Calculated properties

DFT (r2SCAN) gives Be2VN3 (Cc) a calculated electronic band gap of 2.29 eV.
GW (G0W0@PBE) predicts that B₂AsSb (P4̄m2) (-2% biaxial strain in the (001) plane) has a calculated electronic band gap of 1.04 eV.
DFT (r2SCAN) gives Na3W4O13 (I4/mmm) a calculated electronic band gap of 0.00 eV.
B3LYP predicts that B1 SrS (-1.2% uniaxial strain along [111]) has a calculated electronic band gap of 4.20 eV. As measured, unstrained SrS (Fm-3m) has a band gap of 4.1 eV.
DFT (PBE) predicts that LuCdGe (P6₃/mmc) (on the lattice of LuAuGe) has a calculated electronic band gap of 0.00 eV.
DFT (r2SCAN) predicts that CaSnO₃ (Pnma) has a calculated electronic band gap of 3.25 eV. When it is measured, the optical gap is 4.44 eV (at an unstated temperature).
DFT (r2SCAN) gives Li₁₃Mg₈Cu₁₅Sb₄ (P3̄m1) a calculated electronic band gap of 0.00 eV.
hybrid DFT (HSE06) predicts that GaBP₂ (P4̄m2) has a calculated electronic band gap of 1.09 eV.